formula	symmetry	system	method	atomic volume [Å^3/atom]	experiment
CdZn$_{5}$S$_{4}$Te$_{2}$	#8	-	r²SCAN	23.3	-
B35 FeGe	-	-	B3LYP	16.3	FeGe (P213): volume = 12.89 Å³/atom (diffraction)
V$_{4}$Mo$_{3}$Ru	#123	-	r²SCAN	14.1	-
Pa$_{2}$Pd$_{2}$Sn	#127	-	r²SCAN	22.1	-
Zr$_{3}$RhGa$_{5}$	#189	-	PET-OMat-S (machine-learned potential)	17.6	-
YPt$_{3}$Si	#107	-	r²SCAN	17.6	-
Ru$_{7}$Cu	#225	-	GFN1-xTB (tight binding)	14.1	-
TlBiS$_{2}$	#166	P = 0.5 GPa	rev-vdW-DF2	27.3	TlBiS2 (R-3m) at ambient pressure: volume = 26.59 Å³/atom (295 K, diffraction)